DFT results

W13Ta3 (Amm2, orthorhombic)
functional: DFT-r2SCAN
E_hull: 11 meV per atom
cohesive energy per atom: 8.04 eV atom⁻¹
density of states at the Fermi level: 0.34 per eV per atom
γ_band: 13.0 mJ/(mol K²)
ρ: 18.78 g/cm^3
ΔH_f (incl. SOC): -0.070 eV atom⁻¹

Ir3NiCa2 (R-3m, rhombohedral)
functional: DFT-r2SCAN
E_hull: 4 meV per atom
cohesive energy per atom: 5.51 eV atom⁻¹
density of states at the Fermi level: 0.56 per eV per atom
γ_band: 7.92 mJ/(mol K²)
ρ: 11.62 g/cm^3
ΔH_f (incl. SOC): -0.480 eV atom⁻¹

Al2Au3Mg2 (C2/m, monoclinic)
functional: DFT-r2SCAN
E_hull: 69 meV per atom
cohesive energy per atom: 3.47 eV atom⁻¹
density of states at the Fermi level: 0.32 per eV per atom
γ_band: 5.25 mJ/(mol K²)
ρ: 9.09 g/cm^3
ΔH_f (incl. SOC): -0.511 eV atom⁻¹

ZrTe2 (P6_3mc, hexagonal)
functional: r2SCAN+rVV10
E_hull: 9 meV per atom
cohesive energy per atom: 4.71 eV atom⁻¹
density of states at the Fermi level: 0.22 per eV per atom
γ_band: 1.53 mJ/(mol K²)
ρ: 6.06 g/cm^3
ΔH_f (incl. SOC): -1.044 eV atom⁻¹
measured: ZrTe2 (P-3m1): cohesive energy 4.58 eV per atom (heats of formation), density 6.38 g/cm³, formation enthalpy -294.1 kJ/mol (powder, 298.15 K, fluorine combustion calorimetry)

FeMnAs (Pnma, orthorhombic)
functional: DFT-r2SCAN
E_hull: 75 meV per atom
cohesive energy per atom: 3.81 eV atom⁻¹
density of states at the Fermi level: 0.50 per eV per atom
γ_band: 3.57 mJ/(mol K²)
ρ: 7.09 g/cm^3

Ni3Co4V2 (C2/m, monoclinic)
functional: DFT-r2SCAN
E_hull: 81 meV per atom
cohesive energy per atom: 4.74 eV atom⁻¹
density of states at the Fermi level: 0.96 per eV per atom
γ_band: 20.43 mJ/(mol K²)
ρ: 8.59 g/cm^3

Au5Ag4Pd (P4/mmm, tetragonal)
functional: DFT-r2SCAN
E_hull: 6 meV per atom
cohesive energy per atom: 3.36 eV atom⁻¹
density of states at the Fermi level: 0.30 per eV per atom
γ_band: 7.0 mJ/(mol K²)
ρ: 14.77 g/cm^3
ΔH_f (incl. SOC): -0.091 eV atom⁻¹

Ga7Ni5Ca (Imm2, orthorhombic)
functional: DFT-r2SCAN
E_hull: 59 meV per atom
cohesive energy per atom: 3.88 eV atom⁻¹
density of states at the Fermi level: 0.49 per eV per atom
γ_band: 15.1 mJ/(mol K²)
ρ: 7.56 g/cm^3

Ba3GeO (Pm-3m, cubic)
functional: r2SCAN+rVV10
E_hull: 35 meV per atom
cohesive energy per atom: 4.25 eV atom⁻¹
density of states at the Fermi level: 0.02 per eV per atom
γ_band: 0.30 mJ/(mol K²)
ρ: 5.45 g/cm^3

CaNi3Zn2 (P6/mmm)
functional: DFT-r2SCAN
E_hull: 0.0 meV per atom
cohesive energy per atom: 3.42 eV atom⁻¹
density of states at the Fermi level: 0.53 per eV per atom
γ_band: 7.50 mJ/(mol K²)
ρ: 6.60 g/cm^3

Sc4CoGa (C2/c)
functional: DFT-r2SCAN
E_hull: 84 meV per atom
cohesive energy per atom: 4.26 eV atom⁻¹
density of states at the Fermi level: 0.68 per eV per atom
γ_band: 9.60 mJ/(mol K²)
ρ: 4.15 g/cm^3

Ag8Cu4La (I4/mmm, tetragonal)
functional: DFT-r2SCAN
E_hull: 39 meV per atom
cohesive energy per atom: 3.32 eV atom⁻¹
density of states at the Fermi level: 0.34 per eV per atom
γ_band: 10.5 mJ/(mol K²)
ρ: 9.46 g/cm^3

Ag4Pd2Sr3 (C2/m, monoclinic)
functional: DFT-r2SCAN
E_hull: 41 meV per atom
cohesive energy per atom: 3.16 eV atom⁻¹
density of states at the Fermi level: 0.31 per eV per atom
γ_band: 6.57 mJ/(mol K²)
ρ: 6.61 g/cm^3

SrRhPdAs2 (I-4m2)
functional: DFT-r2SCAN
E_hull: 76 meV per atom
cohesive energy per atom: 4.22 eV atom⁻¹
density of states at the Fermi level: 0.68 per eV per atom
γ_band: 8.05 mJ/(mol K²)
ρ: 7.52 g/cm^3

Y2PdPt (Pmn21)
functional: DFT-r2SCAN
E_hull: 0.0 meV per atom
cohesive energy per atom: 5.65 eV atom⁻¹
density of states at the Fermi level: 0.60 per eV per atom
γ_band: 5.68 mJ/(mol K²)
ρ: 8.99 g/cm^3
ΔH_f (incl. SOC): -1.133 eV atom⁻¹

MoNbSi (Pnma, orthorhombic)
functional: DFT-r2SCAN
E_hull: 56 meV per atom
cohesive energy per atom: 6.11 eV atom⁻¹
density of states at the Fermi level: 0.67 per eV per atom
γ_band: 4.74 mJ/(mol K²)
ρ: 7.76 g/cm^3

Ni2VTe3 (P21/m)
functional: r2SCAN+rVV10
E_hull: 1 meV per atom
cohesive energy per atom: 4.06 eV atom⁻¹
density of states at the Fermi level: 0.41 per eV per atom
γ_band: 5.82 mJ/(mol K²)
ρ: 6.95 g/cm^3
ΔH_f (incl. SOC): -0.342 eV atom⁻¹

Ga3PtMg3Ge2 (P-62m, hexagonal)
functional: DFT-r2SCAN
E_hull: 7 meV per atom
cohesive energy per atom: 3.40 eV atom⁻¹
density of states at the Fermi level: 0.17 per eV per atom
γ_band: 3.51 mJ/(mol K²)
ρ: 6.53 g/cm^3
ΔH_f (incl. SOC): -0.391 eV atom⁻¹

HfZr3Ni2 (Fmm2)
functional: DFT-r2SCAN
E_hull: 11 meV per atom
cohesive energy per atom: 5.76 eV atom⁻¹
density of states at the Fermi level: 0.85 per eV per atom
γ_band: 12.00 mJ/(mol K²)
ρ: 8.69 g/cm^3
ΔH_f (incl. SOC): -0.311 eV atom⁻¹

PtNi3 (P4/mmm, tetragonal)
functional: DFT-r2SCAN
E_hull: 69 meV per atom
cohesive energy per atom: 4.93 eV atom⁻¹
density of states at the Fermi level: 1.34 per eV per atom
γ_band: 12.64 mJ/(mol K²)
ρ: 12.95 g/cm^3
ΔH_f (incl. SOC): -0.019 eV atom⁻¹

Li4CaYb2As2P2 (Immm)
functional: DFT-r2SCAN
E_hull: 46 meV per atom
cohesive energy per atom: 3.39 eV atom⁻¹
density of states at the Fermi level: 0.54 per eV per atom
γ_band: 14.1 mJ/(mol K²)
ρ: 5.21 g/cm^3
ΔH_f (incl. SOC): -1.119 eV atom⁻¹

InSr2BaO (P4/mmm, tetragonal)
functional: r2SCAN+rVV10
E_hull: 29 meV per atom
cohesive energy per atom: 3.78 eV atom⁻¹
density of states at the Fermi level: 0.54 per eV per atom
γ_band: 6.35 mJ/(mol K²)
ρ: 5.00 g/cm^3

Ba6Ge2I3Cl (C2/m, monoclinic)
functional: r2SCAN+rVV10
E_hull: 42 meV per atom
cohesive energy per atom: 3.76 eV atom⁻¹
density of states at the Fermi level: 0.13 per eV per atom
γ_band: 3.6 mJ/(mol K²)
ρ: 4.64 g/cm^3
ΔH_f (incl. SOC): -1.495 eV atom⁻¹

Zn2Au3Mg (Cmmm, orthorhombic)
functional: DFT-r2SCAN
E_hull: 8 meV per atom
cohesive energy per atom: 2.84 eV atom⁻¹
density of states at the Fermi level: 0.23 per eV per atom
γ_band: 3.24 mJ/(mol K²)
ρ: 12.75 g/cm^3
ΔH_f (incl. SOC): -0.363 eV atom⁻¹